Computed values

When ordered Ga₀.₄Al₀.₆As₀.₂Sb₀.₈ [Cm, No. 8] is calculated with r2SCAN meta-GGA, the atomic volume is 27.9 A^3/atom.
Experiment gives CeO2 (Fm-3m) a volume of 13.18 Å³/atom (298 K, diffraction). When ceria (CeO₂) is calculated with PBE0, the atomic volume is 13.1 A^3/atom.
When CoHfF₆ (cobalt hafnium fluoride) [R-3, No. 148] is calculated with DFT (PBEsol), the atomic volume is 15.9 A^3/atom.
When Cu₁₆Zn₆Si₇ (copper zinc silicide) [Fm-3m, No. 225] is calculated with r2SCAN meta-GGA, the atomic volume is 12.8 A^3/atom.
We ran r2SCAN meta-GGA on the Ni-Ga compound Ni₃Ga [I4/mmm, No. 139] and found that its atomic volume is 11.1 A^3/atom.
We ran rigid-ion Morse (force field) on Ca₂Sn₃O₈ (calcium tin oxide) [C2/m, No. 12] and found that its atomic volume is 13.9 A^3/atom.
We ran r2SCAN+D3(BJ) on C2N2Te [Cmce] and found that its atomic volume is 21.8 A^3/atom.
In experiments on unstrained InBi (P4/nmm), the volume is 29.88 Å³/atom (diffraction). We ran r2SCAN meta-GGA on the In-Bi compound InBi [P4/nmm, No. 129] (ε_biax = -3.6% in the (100) plane) and found that its atomic volume is 30.4 A^3/atom.
We ran r2SCAN meta-GGA on the Nb-Zn compound Nb₂Zn [P4/nmm, No. 129] and found that its atomic volume is 17.0 A^3/atom.
When VWMoSi6 [Fmm2] is calculated with r2SCAN+SOC, the atomic volume is 13.1 A^3/atom.
We ran PET-MAD-S 1.6 (machine-learned potential) on GeScBiS2Te2 [Pmm2] (2 + 2 superlattice) and found that its atomic volume is 29.3 A^3/atom.
When GeBr4 (P21/c) is measured, the volume is 34.68 Å³/atom (93 K, diffraction). We ran r2SCAN+D3(BJ) on GeBr4 [C2/c] and found that its atomic volume is 34.1 A^3/atom.